First-principles data

Formula & Symmetry & System & experimental value & Functional & Remark & Result \\
\hline
BaNb$_2$O$_3$N$_2$ & C2/m, No. 12 & - & - & r2SCAN+rVV10 & - & frequency of the lowest Γ-point optical mode -161 cm⁻¹; ω$_{max}$(Γ) with LO–TO splitting 827 cm⁻¹ \\
strontium lead gold oxide (SrPb$_2$AuO$_6$) & Cmmm, No. 65 & - & - & DFT-r2SCAN & - & net spin moment 0.00 μ_B/atom \\
Ti$_2$TcIn intermetallic & P4/mmm, No. 123 & - & - & DFT-r2SCAN & - & V/N 16.8 Å³ per atom \\
Ti$_2$Mo intermetallic & P$\bar{3}$m1, No. 164 & - & - & PET-MAD-S 1.6 (machine-learned potential) & - & formation enthalpy -0.08 eV per atom \\
Li2AlGe & Fm-3m & - & - & r2SCAN, from the optical spectrum & - & plasma frequency of the Drude term 7.43 eV \\
ordered Ga$_{0.75}$Al$_{0.25}$As$_{0.75}$Sb$_{0.25}$ & Cm, No. 8 & - & - & HSE06@PBE & - & calculated minimum direct band gap 1.050 eV \\
AlB2-type NbB2 & P6/mmm & at 6 GPa & - & PET-OMAD-S (machine-learned potential) & - & V/N 8.9 Å³ per atom \\
strontium hafnium nitride (SrHfN$_2$) & P4/nmm, No. 129 & - & - & DFT-r2SCAN & - & static k value 23.2 \\
IrPt intermetallic & P$\bar{6}$m2, No. 187 & - & - & DFT-PBEsol & - & V/N 14.6 Å³ per atom \\
lead iron titanium oxide (PbFe$_2$TiO$_6$) & R3, No. 146 & - & - & DFT-PBEsol & doubtful & average electron effective mass 4.87 m0 \\
NaCaBi intermetallic & F$\bar{4}$3m, No. 216 & - & - & DFT-HSE06 & - & calculated minimum vertical gap between the valence and conduction bands 1.64 eV; calculated band gap including spin-orbit coupling 1.16 eV \\
rock salt PbS & - & (001) in-plane biaxial strain of +3.6% & - & DFT (LDA) & - & E$_{strained}$ − E$_{unstrained}$ 29.62 meV atom⁻¹; average in-plane stress (σ$_{xx}$ + σ$_{yy}$)/2 (tensile > 0) 4.973 GPa \\
ordered W$_{0.5}$Mo$_{0.5}$GeSi & P4mm, No. 99 & - & - & DFT-r2SCAN & - & V/N 14.2 Å³ per atom \\
cesium mercury fluoride (Cs$_2$HgF$_4$) & I4/mmm, No. 139 & - & - & DFT-r2SCAN & - & V/N 22.4 Å³ per atom \\
MnTiO3 & R3c & - & - & DFT-HSE06 & - & calculated minimum vertical gap between the valence and conduction bands 3.18 eV \\
sodium aluminum hydride (Na$_3$AlH$_6$) & P2$_1$/c, No. 14 & - & formation enthalpy = -238 kJ/mol & r2SCAN+rVV10 & - & formation enthalpy -0.28 eV per atom \\